{"formula": "SrSnS₃", "sg": "Pnma", "xc": "the Bethe-Salpeter equation (on r²SCAN's bands)", "E_b^BSE (lowest singlet exciton) [eV]": 0.160, "energy of the first non-dark singlet exciton relative to the lowest singlet [meV]": 52}
{"formula": "BaPdH₃", "sg": "P6₃/mmc", "xc": "DFT-r2SCAN", "E_f [eV/atom]": -0.43}
{"formula": "Ba₂AuC₂", "sg": "C2/m", "xc": "DFT-PBE", "theoretical electronic band gap [eV]": 0.00}
{"formula": "LiMgMn₃N₃", "sg": "P2₁/m", "xc": "DFT-r2SCAN", "magnetization M [Bohr magnetons per atom]": 0.00}
{"formula": "KW₂O₆", "sg": "Fm-3m", "xc": "r²SCAN, quasi-harmonic to first order", "mean linear thermal expansion coefficient at 300 K from r2SCAN [×10⁻⁶ K⁻¹]": 4.5, "r2SCAN average linear TEC in the range 300–1000 K [×10⁻⁶ K⁻¹]": 5.7, "mode-averaged Grüneisen parameter at 300 K calculated with the r²SCAN functional": 1.30, "(∂P/∂T)_V at 300 K (r2SCAN) [MPa/K]": 3.20}
{"formula": "ordered RbTa₀.₅Nb₀.₅N₂", "sg": "I-4", "xc": "r²SCAN+rVV10", "E_f [eV/atom]": -1.08}
{"formula": "HfZrTiN3", "sg": "I4mm", "xc": "DFT (LDA)", "remark": "doubtful: it includes the strain energy of another functional's geometry", "E_f [eV/atom]": -2.15}
{"formula": "HgSiCSe", "sg": "R3m", "case": "freestanding sheet, 1 layer", "xc": "PBE+D3(BJ)", "energy of cleavage [J m⁻²]": 0.44}
{"formula": "Cu₂ZnGeTe₄", "sg": "I-42m", "xc": "DFT-PBEsol", "polycrystalline shear modulus in the Voigt-Reuss-Hill approximation [GPa]": 23.74, "E_VRH [GPa]": 62.35, "elastic modulus C11 [GPa]": 76.41, "elastic modulus C12 [GPa]": 44.42, "elastic modulus C13 [GPa]": 45.91, "elastic modulus C33 [GPa]": 75.43}
{"formula": "α-germanium", "case": "at 1 GPa", "xc": "DFT-PBEsol", "bulk modulus [GPa]": 73, "measured": "Ge (4-coordinated, Fd-3m) at ambient pressure: bulk modulus = 75 GPa"}
{"formula": "half-Heusler titanium nickel tin", "xc": "DFT-r2SCAN", "crystallographic density D_x [g/cm³]": 7.27, "energy above the lowest-energy combination of other phases [meV/atom]": -144, "cohesive energy [eV/atom]": 4.78, "measured": "density = 7.14 g/cm³ (AgAsMg type, powder, X-ray density)"}
{"formula": "La3Rh3Ge2Si", "sg": "Pmmn", "case": "(001) surface", "xc": "r²SCAN+rVV10", "E_surf [J m⁻²]": 0.69}
{"formula": "InCl3", "sg": "P63/mmc", "xc": "rev-vdW-DF2", "E_f [eV/atom]": -1.12, "measured": "InCl3 (C2/m): formation enthalpy = -128.5 kcal/mol (298 K)"}
{"formula": "CuCdF4", "sg": "I4/mcm", "xc": "DFT-PBE", "theoretical direct gap E_g^dir [eV]": 1.42}
{"formula": "TaW₂MoS₈", "sg": "Pmm2", "xc": "GFN1-xTB (tight binding)", "remark": "without LO-TO splitting", "top zone-centre optical mode [cm⁻¹]": 445}
{"formula": "Fe₂PtNi", "sg": "Cmmm", "xc": "DFT (LDA)", "theoretical electronic band gap [eV]": 0.00}
{"formula": "MoHg₂P₂S₂", "sg": "P3m1", "xc": "DFT-HSE06", "theoretical electronic band gap [eV]": 0.31}
{"formula": "lead hexachloroplatinate (PbPtCl₆)", "sg": "F-43m", "xc": "DFT-r2SCAN", "crystallographic density D_x [g/cm³]": 4.83, "energy above the lowest-energy combination of other phases [meV/atom]": 24, "cohesive energy [eV/atom]": 2.90}
{"formula": "fcc silver", "case": "at 20 GPa", "xc": "MACE-MPA-0 (machine-learned potential)", "V/N [A^3/atom]": 15.5, "measured": "Ag (Fm-3m) at ambient pressure: volume = 17.05 Å³/atom (293 K, diffraction)"}
{"formula": "NiAs-type ScTe", "sg": "P63/mmc", "case": "-1.2% uniaxial strain along [0001]", "xc": "DFT-PBEsol", "remark": "without LO-TO splitting", "top zone-centre optical mode [cm⁻¹]": 229}
{"formula": "TlAg₂SiTe₄", "sg": "I-42m", "xc": "DFT-r2SCAN", "bulk modulus [GPa]": 32}
{"formula": "germanium telluride (GeTe)", "sg": "Pmn2₁", "xc": "optB86b-vdW", "magnetization M [Bohr magnetons per atom]": 0.00}
{"formula": "ZnO", "sg": "F-43m", "case": "+5.4% shear strain between [001] and [110]", "xc": "MACE-MPA-0 (machine-learned potential)", "lowest zone-centre optic mode frequency (negative when imaginary) [cm⁻¹]": 353.7}
{"formula": "alpha-quartz silica", "case": "+2.4% biaxial strain in the (0001) plane", "xc": "DFT-PBEsol", "strain perpendicular to the (0001) plane [%]": -0.320}
{"formula": "palladium silicide (Pd₂Si)", "sg": "P-62m", "xc": "CHGNet 0.3.0 (machine-learned potential)", "V/N [A^3/atom]": 14.6, "measured": "volume = 13.94 Å³/atom (diffraction)"}
{"formula": "Ra2VSi2O7Br", "sg": "P4bm", "xc": "r²SCAN+U", "shear modulus [GPa]": 54, "Young modulus [GPa]": 137}
{"formula": "TiFeCl₆", "sg": "R3", "xc": "DFT (LDA)", "V/N [A^3/atom]": 20.4}
{"formula": "ZrCl4", "sg": "I41/amd", "xc": "r²SCAN+rVV10", "crystallographic density D_x [g/cm³]": 3.45, "energy above the lowest-energy combination of other phases [meV/atom]": 70, "cohesive energy [eV/atom]": 4.34, "measured": "ZrCl4 (P2/c): cohesive energy = 4.28 eV per atom (heats of formation); ZrCl4 (monoclinic, P2/c): density = 2.803 g/cm³ (288 K)"}
{"formula": "Fe₂H", "sg": "P-4m2", "xc": "DFT-r2SCAN", "V/N [A^3/atom]": 8.7}
{"formula": "Rh₂AlSi", "sg": "Fm-3m", "xc": "DFT-r2SCAN", "spectral width of the hyperbolic region [eV]": 0.00, "CIELAB chroma": 5, "color coordinate L*": 68, "CIELAB a*": 4, "b*": 4, "minimum plasma energy over polarizations [eV]": 5.39}
{"formula": "AcCl₂F", "sg": "C2/m", "xc": "optB86b-vdW", "crystallographic density D_x [g/cm³]": 5.66, "energy above the lowest-energy combination of other phases [meV/atom]": 29}
{"formula": "CuSi₂P₃", "sg": "Imm2", "xc": "r²SCAN+rVV10", "magnetization M [Bohr magnetons per atom]": 0.00}